Computed values

Compound; Symmetry; Case; Functional; Calculated bandgap energy [eV]; experiment
InCu₂Rh; No. 65; -; hybrid DFT (HSE06); 0.00; -
ZnRuHf₂; No. 123; -; OFR2; 0.00; -
Mn8O13F3; Pm; -; r2SCAN+U; 0.28; -
CsHBr₂; No. 140; at the lattice parameters of TlHBr₂; hybrid DFT (HSE06); 6.21; -
Sc₄P₃S; No. 65; under biaxial strain of +0.8% in the (100) plane; r2SCAN+D3(BJ)-ATM; 0.00; -
CeBaNa₂Br₈; No. 10; -; r2SCAN+rVV10; 0.33; -
Cu₂CaGeS₄(100); No. 121; 8.7 Å thick film; hybrid DFT (HSE06); 2.18; -
Cu₂YGeAs; No. 107; at the lattice parameters of YRu₂GeAs; DFT-PBEsol; 0.00; -
Sn₃VS₂Se₆; No. 156; -; N12; 0.00; -
UTl₂Te₂Br₂; No. 2; -; r2SCAN+rVV10; 0.78; -
sodium trisulfide; No. 8; -; DD-r2SCANH; 3.35; -
HfLiCsSe₃; No. 63; -; hybrid DFT (HSE06); 1.89; -
NiSeO3·2H2O; P21/c; -; hybrid DFT (HSE06); 5.51; -
Sr2AuO2Cl; R-3m; -; LAK; 3.08; -
PtPd₉Co₂; No. 123; -; hybrid DFT (HSE06); 0.00; -
AlAgBaF₆; No. 149; at 3 GPa; DFT-PBEsol; 2.92; -
In₄Pd(101); No. 125; 6.4 Å thick film; rMS-RPBEl; 0.00; -
Mg₃HgTeSe₃; No. 38; -; hybrid DFT (HSE06); 1.61; -
Pd₂Mo; No. 71; -; hybrid DFT (HSE06); 0.00; -
LuPdSn; P-62m; -; DFT (r2SCAN); 0.00; -
La₂HBr₃; No. 12; -; hybrid DFT (HSE06); 0.40; -
GaInK₂Te₄; No. 82; I4̄ ordering, 33% unlike pairs; hybrid DFT (HSE06); 2.12; -
Sc₅SbSe₅; -; (100) film, ~12 Å thick, indexed on the ordered crystal's axes, outermost Sc replaced by Al; hybrid DFT (HSE06); 0.00; -
half-Heusler CdLiP; -; at the r2SCAN geometry; HSE06 with spin-orbit coupling; 1.39; band gap 1.3 eV (half-Heusler)
Pd₃Rh₂Y; No. 65; -; DFT (r2SCAN); 0.00; -
rock-salt InAs; Fm-3m; -; rSCAN; 0.00; InAs (F-43m): band gap 0.41 eV (12 K, photoluminescence)
NiO₂F; No. 20; -; hybrid DFT (HSE06); 0.00; -
HgLiCl₃; No. 36; -; hybrid DFT (HSE06); 3.23; -
Zr2Co2Ag; C2/m; -; PBEsol+DMFT; 0.00; -
Ga₈CoLu₂; No. 123; -; DFT (r2SCAN); 0.00; band gap 0 eV (a metal, no gap)
HgMnSe₂; No. 166; -; DFT-PBEsol; 0.00; -
Sr₃As₂O₈; No. 166; -; DFT-PBEsol; 3.95; -